First-principles data

1. rhombohedral NaCrSe2 (space group #160), S_Se defect (site 2 of 2), 1 in 14: r2SCAN lattice constant a 3.731 Å, lattice constant c 20.68 Å, mean distance from the doped site to its 3 nearest neighbours 2.463 Å, change in volume per atom -0.980 %
2. tetragonal CoPt2Ni3Si6 (space group #99), -0.5% uniaxial strain along [110]: r2SCAN lattice constant a 3.239 Å, lattice constant c 14.25 Å, density 8.812 g/cm³, mean distance to the nearest neighbour 2.320 Å, shortest distance from Co to its first shell of neighbours 2.222 Å, longest distance from Co to its first shell of neighbours 2.452 Å
3. Y2NO (space group R-3m): r2SCAN lattice constant a 3.421 Å, lattice constant c 16.81 Å, density 6.077 g/cm³, mean distance to the nearest neighbour 2.407 Å, shortest distance between two atoms 2.392 Å
4. trigonal Y2ScN3 (space group #164), In_Y defect, 1 in 18: HSE06 lattice constant a 3.357 Å, lattice constant c 8.225 Å, mean distance from the doped site to its 6 nearest neighbours 2.413 Å, change in volume per atom -0.537 %
5. hexagonal LaCu2 (space group #191): r²SCAN+rVV10 lattice constant a 4.283 Å, lattice constant c 3.831 Å [measured: a = 4.346, c = 3.82 Å (300 K, powder X-ray diffraction)]
6. monoclinic CI3F3Si (space group #12): rVV10 lattice constant a 12.59 Å, lattice constant b 10.37 Å, lattice constant c 6.926 Å, density 3.567 g/cm³, mean distance to the nearest neighbour 1.851 Å, β of the conventional cell 100.3 °
7. orthorhombic Cr2TaMoC4 (space group #25): r2SCAN lattice constant a 2.861 Å, lattice constant b 5.447 Å, lattice constant c 4.960 Å, density 9.213 g/cm³, mean distance to the nearest neighbour 2.091 Å, shortest distance from Ta to its first shell of neighbours 2.217 Å
8. AuCuSn2 (space group P-1), Pt substituting for Au (site 1 of 2), 1 in 6: r2SCAN lattice constant a 4.245 Å, lattice constant b 5.267 Å, lattice constant c 11.21 Å, mean distance from the doped site to its 8 nearest neighbours 2.717 Å, change in volume per atom -1.152 %
9. ReSi (space group P213): vdW-DF2 lattice constant a 4.908 Å [measured: a = 4.775 Å (diffraction)]
10. 1T-SnSe2 (space group #164): B3LYP (remark: it relaxed far from the starting structure) lattice constant a 3.909 Å, lattice constant c 10.853 Å [measured: a = 3.807, c = 6.128 Å (diffraction)]
11. CuNbVO6 (space group P1): PBEsol lattice constant a 3.713 Å, lattice constant b 4.982 Å, lattice constant c 6.835 Å, density 4.217 g/cm³, mean distance to the nearest neighbour 1.793 Å
12. orthorhombic Sr2InSi (space group #38): r2SCAN lattice constant a 4.432 Å, lattice constant b 4.816 Å, lattice constant c 12.03 Å, density 4.116 g/cm³, mean distance to the nearest neighbour 3.071 Å, mean distance from In to its 2 nearest neighbours 2.754 Å
13. Heusler TiPd2Al (space group #225), Sc_Ti defect, 1 in 8: r2SCAN lattice constant a 6.228 Å, mean distance from the doped site to its 8 nearest neighbours 2.776 Å, change in volume per atom 0.825 %
14. Ba4Cu3Ge20 clathrate: r²SCANh lattice constant a 10.674 Å [measured: a = 10.676 Å (diffraction)]
15. tetragonal NiZnGa (space group #131): r2SCAN lattice constant a 4.134 Å, lattice constant c 5.175 Å, density 7.279 g/cm³, mean distance to the nearest neighbour 2.438 Å, mean distance from Zn to its 10 nearest neighbours 2.662 Å
16. MnP-type NiGe, -1% biaxial strain in the (001) plane: r2SCAN lattice constant a 5.272 Å, lattice constant b 3.399 Å, lattice constant c 5.867 Å, density 8.296 g/cm³, mean distance to the nearest neighbour 2.319 Å, shortest distance from Ni to its first shell of neighbours 2.319 Å [measured: NiGe (Pnma): a = 5.381, b = 3.428, c = 5.811 Å (diffraction, on the paper's own axes)]